DFT results

With DFT-r2SCAN, we obtain for FeNiPt2 (I4/mmm) an iron electric field gradient (Vzz) of -2.16 ×10²¹ V/m², an EFG asymmetry parameter η at the Fe site of 0.00, a nickel electric field gradient (Vzz) of 2.62 ×10²¹ V/m², an EFG asymmetry parameter η at the Ni site of 0.00, a magnitude of CQ(Ni) of 10.3 MHz and a highest pure quadrupole resonance frequency of nickel of 5.13 MHz.
With DFT-HSE06, we obtain for a F-for-O substitution (F_O) in wurtzite BeO (P6₃mc) (remark: some electrons of F_O(-3) may be the host's own) a net spin magnetic moment ms at defect charge -3 of 0 Bohr magnetons.
With DFT-r2SCAN, we obtain for RhAgZn2 (P4/mmm) a formation energy from the elements of -0.28 eV atom⁻¹.
Calculations on a random alloy of Hf0.75V0.25O2 (P21/c) with DFT-r2SCAN yield a mixing energy per atom (ΔE_mix) of 35.1 meV per atom, a ΔH_mix/[x(1 − x)] of 0.562 eV per shared site, a net spin magnetic moment per atom of 0.08 μB/atom, a ρ of 8.84 g cm⁻³ and a deviation from Vegard's law, (V − V_Vegard)/V_Vegard of 2.6 %.
With DFT-PBEsol, we obtain for cubic HfNi₄Ag (F4̄3m) a formation energy from the elements of -0.37 eV atom⁻¹.
Calculations on trigonal Ni₂IBr₃ (P3̄m1) with DFT-HSE06 yield a calculated smallest valence-to-conduction band separation at the same k-point of 2.93 eV and a bandgap calculated with spin–orbit coupling (SOC) of 2.52 eV.
With HSE06 with spin–orbit coupling, we obtain for p-type conduction in rhombohedral Zn₅Se₄S (R3m) an absolute Seebeck coefficient S(T = 600 K) at doping level N = 1e+18 cm⁻³ of 551 μV/K, an absolute Seebeck coefficient S(T = 600 K) at doping level N = 1e+19 cm⁻³ of 356 μV/K, an absolute Seebeck coefficient S(T = 600 K) at doping level N = 1e+20 cm⁻³ of 184 μV/K and an absolute Seebeck coefficient S(T = 600 K) at doping level N = 1e+21 cm⁻³ of 81 μV/K.
With r²SCAN+rVV10, we obtain for NaTlCl3 (R3) a mean atomic volume of 27.3 Å3/atom.
With DFT-r2SCAN, we obtain for orthorhombic KTiON (Pca2₁) a formation energy from the elements of -2.00 eV atom⁻¹.
Calculations on orthorhombic GdCoGe₃ (Cmmm) with PET-OMat-S (machine-learned potential) yield a ΘD (elastic) of 321.0 K.
As measured, ZnSe (P63mc) has a volume of 22.39 Å³/atom (diffraction). Calculations on wurtzite ZnSe with DFT-r2SCAN yield a mean atomic volume of 22.8 Å3/atom.
With r²SCAN with spin–orbit coupling, we obtain for p-type conduction in orthorhombic CuInTeS (I2₁2₁2₁) (remark: The undoped crystal's own electrons and holes change the coefficient by 10 μV/K or more up to 10¹⁸ per cm³ at 300 K, up to 10¹⁹ at 600 K and up to 10²⁰ at 900 K, and the second set's often at heavier doping and lower temperature too. Those values, of which some even have their sign reversed, hang on the gap, and on giving electrons and holes the same relaxation time. r2SCAN usually makes a gap too narrow. HSE06 gives these bands a gap of 0.71 eV) an absolute Seebeck coefficient S(T = 900 K) at doping level N = 1e+18 cm⁻³ of -85 μV/K, an absolute Seebeck coefficient S(T = 900 K) at doping level N = 1e+19 cm⁻³ of 16 μV/K, an absolute Seebeck coefficient S(T = 900 K) at doping level N = 1e+20 cm⁻³ of 278 μV/K and an absolute Seebeck coefficient S(T = 900 K) at doping level N = 1e+21 cm⁻³ of 150 μV/K.
Calculations on monoclinic Y₂O₂(SO₄) (C2/c) with DFT-HSE06 yield a calculated band gap of 6.97 eV.
With DFT (LDA), we obtain for cubic CuNiCo₄ (F4̄3m) (fixed TiNiCo₄ cell) a net magnetization of 1.23 μB/atom.
Calculations on monoclinic ZrTiMoO₆ (Pc) with r²SCAN+U and HSE06 yield a C44 of 104 GPa, a C55 of 102 GPa, a C66 of 209 GPa, a C15 of -8.2 GPa, a C25 of 2.2 GPa and a C35 of -0.9 GPa.
With a dielectric-dependent hybrid with spin–orbit coupling, we obtain for the β-Al₀.₅In₀.₂₅Ga₁.₂₅O₃/β-Al₁.₂₅In₀.₂₅Ga₀.₅O₃ interface, coherently strained to (2̄01)-oriented β-Ga₂O₃ (remark: this method failed a lab check: barrier for holes) a valence band discontinuity ΔEv (positive if higher in β-Al₀.₅In₀.₂₅Ga₁.₂₅O₃) of 0.297 eV.
With r²SCAN+rVV10, we obtain for a (111) slab of spinel Dy₂CdS₄ (outermost layer a half-occupied layer of Dy, subsurface Cd) (remark: 4f levels left out) an energy of occupied surface states above the valence band maximum of 0.19 eV and an average surface stress (fxx + fyy)/2 (positive in tension) of -0.3 N/m.
Calculations on a (010) slab of monoclinic Ga₃P₂As (Cc) (17.5 Å thick film) with DFT-HSE06 yield a CBM depth below vacuum of 3.94 eV.
Calculations on LiAg2PO4 (I-4) with DFT-HSE06 yield a calculated band gap of 2.79 eV.
Calculations on a (011̄2) slab of rhombohedral MgSnO₃ (R32) with DFT-r2SCAN yield a surface energy σ of 1.49 J m-2.
Calculations on KLiRuCl6 (P-31c) with r²SCAN+rVV10 shifted to the HSE06 gap yield a calculated E_onset − Eg of 0.01 eV, an energy at which direct absorption first reaches 10 per micrometre of 1.84 eV, a coefficient of direct absorption for 589 nm light of 3.8 per μm and an ideal solar cell efficiency for a 0.5 μm thick absorber with direct absorption only of 13.1 %.
Calculations on C2/m Ni3Sn4(100) on P-31m CaSb2O6(10-12) with r²SCAN+rVV10 (remark: this method failed a lab check: work of separation) yield a W_sep of 1.52 J m-2.
Calculations on a (010) slab of monoclinic HfNb₂Sn (P2₁/m) (3.6 Å thick film) with PET-OMAD-S (machine-learned potential) (remark: doubtful) yield a surface energy σ of 1.99 J m-2.
With DFT-r2SCAN, we obtain for a (201) slab of monoclinic BeV₂O₆ (C2) a surface energy σ of 0.45 J m-2.